Computed values

| Formula | Space group | Case | expt. | Functional | Remark | Volume per atom [Å^3/atom] |
|---|---|---|---|---|---|---|
| Ba8Bi8AtCl39 | P1 | - | - | HSEsol | - | 31.3 |
| hexagonal Hf6CuSn2 | P-62m | - | - | r²SCAN+rVV10 | - | 20.7 |
| InAl3P4 | Amm2 | - | - | DFT-PBEsol | - | 21.6 |
| Hf3Zr3RuBi2 | P-62m | - | - | DFT-PBEsol | - | 21.6 |
| orthorhombic NiPd4O5 | Ama2 | - | - | r²SCAN+U | - | 12.2 |
| rhombohedral Ba2Pt3RhO12 | R-3m | - | - | DFT-r2SCAN | - | 13.8 |
| monoclinic Cu2CdSiSeTe3 | Cm | - | - | DFT-PBEsol | - | 25.9 |
| tetragonal CeSnO4 | P4/mmm | -3% biaxial strain in the (001) plane | - | rVV10+U+SOC | - | 12.3 |
| monoclinic Cu15O12(AsO4)2 | C2/m | - | - | DFT-r2SCAN | - | 10.8 |
| monoclinic InBiO4 | P2/c | +3% biaxial strain in the (001) plane | - | PET-OMAD-S (machine-learned potential) | - | 13.5 |
| rhombohedral TcAgF6 | R-3 | - | - | DFT-r2SCAN | doubtful: two programs disagree under PBEsol | 14.2 |
| rhombohedral Mg3CdHfO6 | R3m | - | - | PET-OMat-S (machine-learned potential) | - | 13.6 |
| orthorhombic CaAuAs | Cmc21 | - | - | PET-OMat-S+D3(BJ) (machine-learned potential) | - | 21.5 |
| cubic SrSiF6 | Fm-3m | - | - | DFT-r2SCAN | - | 17.2 |
| L12-ordered CoPt3 | - | - | volume = 14.06 Å³/atom (diffraction) | DFT-HSE06 | - | 14.6 |
| ottemannite Sn2S3 | - | - | volume = 23.34 Å³/atom (diffraction) | MACE-MPA-0 (a learned potential that was trained on PBE), at its own relaxed structure and not DFT's | - | 25.3 |
| rhombohedral Y2SbTe | R-3m | - | - | DFT-PBEsol | - | 28.5 |
| cubic Cs2PbHgCl6 | Fm-3m | -3.6% uniaxial strain along [111] | - | DFT-PBEsol | - | 31.8 |
| hexagonal La3Mg3Pt2Au | P-62m | - | - | DFT-r2SCAN | - | 24.0 |
| NiSi9 | R-3m | - | - | DFT-r2SCAN | - | 18.1 |
| monoclinic Sr4SiGe3 | Cm | - | - | DFT-HSE06 | - | 28.5 |
| orthorhombic RbKS | Pnma | - | - | DFT-r2SCAN | - | 32.5 |
| monoclinic Bi2(TeO4)(TeO3)2 | C2/c | - | - | DFT-HSE06 | - | 17.1 |
| orthorhombic Ta2WTiC4 | Amm2 | - | - | PET-OMat-S (machine-learned potential) | - | 11.1 |